Calculated properties

Measurements on BiSI (Pnma) find a formation enthalpy of -116.3 kJ/mol (powder, 298 K, decomposition pressure measurements). At the r²SCAN+rVV10 level, tetragonal BiSI (P4/nmm, No. 129) shows an energy of formation of -0.4 eV/atom.
According to r2SCAN, rhombohedral RbZr2(AsO4)3 (R-3c, No. 167) has a density of 3.83 g/cm³, an energy above competing phases of -40 meV/atom and a cohesive energy of 5.33 eV/atom.
According to rSCAN, cubic Au2S (Pn-3m, No. 224) (P = 4 GPa) has a mean electron mass of 0.19 m_e.
At the HSE06 level, hexagonal Na2Li3AuSb2 (P6_3/mmc, No. 194) shows a calculated band gap of 0.6 eV.
At the r²SCAN+rVV10 level, VPS3 (C2/m) shows a largest atomic moment of 2.23 μB, a magnetisation of 0.00 T and a lead of parallel spins over the best other order of -283 meV per magnetic atom.
At the r2SCAN level, orthorhombic RbPoF5 (Ima2, No. 46) shows a density of 5.38 g/cm³, an energy above competing phases of 15 meV/atom and a cohesive energy of 3.65 eV/atom.
At the r2SCAN level, Mg3ZnO4 (Pm-3m) shows a density of 4.46 g/cm³, an energy above competing phases of 22 meV/atom and a cohesive energy of 4.86 eV/atom.
According to r2SCAN, hexagonal UNpB4 (P6/mmm, No. 191) has a volume of 11 Å³/atom.
At the r2SCAN level, monoclinic CaAlSiN3 (P2_1, No. 4) shows a shear modulus of 101 GPa and a Young's modulus of 256 GPa.
According to GFN1-xTB (tight binding), GaP (-0.8% equibiaxial strain in (001)) has an energy relative to the unstrained cell of 0.971 meV/atom and a mean in-plane stress, positive in tension of -0.875 GPa.
At the PBE0@PBE level, PbSi5N8 (R-3m) (on the lattice of GeSi5N8) shows a calculated band gap of 3.2 eV.
At the PBEsol level, the (100) surface of Zn2Sn2GeO8 (C2/m) (10.4 Å film) shows a mean distance to the nearest neighbour of 1.937 Å, a distance between the film's outermost nuclei of 8.711 Å and a shortest distance between two atoms of 1.870 Å.
At the r2SCAN level, orthorhombic WMoB2 (Amm2, No. 38) shows a volume of 10 Å³/atom.
At the HSE06 level, substitutional phosphorus on the oxygen site (site 1 of 3) in monoclinic MgSc2GeO6 (P2_1/c, No. 14) (site fraction 1/24) (remark: doubtful) shows a calculated widest gap near the Fermi level of 2.140 eV.
According to r2SCAN, orthorhombic YRhC2 (Amm2, No. 38) has a volume of 13 Å³/atom.
At the HSE06 level, rhombohedral Ge4Te2IBr3 (R3m, No. 160) shows a calculated least direct gap of 1.54 eV.
At the PBE level, cubic Sr4TeO3 (Pm-3m, No. 221) (remark: doubtful: the cell and its end members may not have kept one structure) shows an energy of mixing from SrO and SrTe in the Fm-3m structure of 567.7 meV/atom.
When BAsO4 (I-4) is measured, the bulk modulus is 49 GPa (powder, high-pressure X-ray diffraction). According to PBEsol, cristobalite-type BAsO4 has a bulk modulus of 52 GPa.
According to PBEsol, AuAg2In (P3m1) has a lowest optical phonon at the zone centre (negative if imaginary) of 50.09 cm⁻¹, a resistivity from phonons at 300 K (in the basal plane) of 7.910 μΩ cm, a resistivity from phonons at 300 K (along c) of 5.747 μΩ cm, an electron-phonon coupling constant λ of 0.272 and an electrons' mean free path at 300 K of 19.70 nm.
According to LDA, substitutional indium on the magnesium site in rhombohedral MgSc4CdAl2 (R-3m, No. 166) (site fraction 1/4) has a density of states within about 0.4 eV of the Fermi level of 0.683 states/eV per atom.
According to r²SCAN+rVV10, monoclinic Sb2IBrF4 (Pm, No. 6) has a density of 4.60 g/cm³, an energy above competing phases of 48 meV/atom and a cohesive energy of 3.31 eV/atom.
According to perturbation theory (r²SCAN), triclinic Pd2BrCl3 (P1, No. 1) (temperature: 300, bands: hse06, carriers: holes, doping: 19) has an electronic permittivity, as AMSET was given it of 6.3.
At the HSE06 level, orthorhombic LaMgO(BO3) (Pnma, No. 62) shows a calculated least direct gap of 6.35 eV, a density of 4.85 g/cm³ and an energy above competing phases of 67 meV/atom.
At the r²SCAN+rVV10 level, trigonal ZrSeS (P-3m1, No. 164) shows a net moment of 0.0 μB/atom.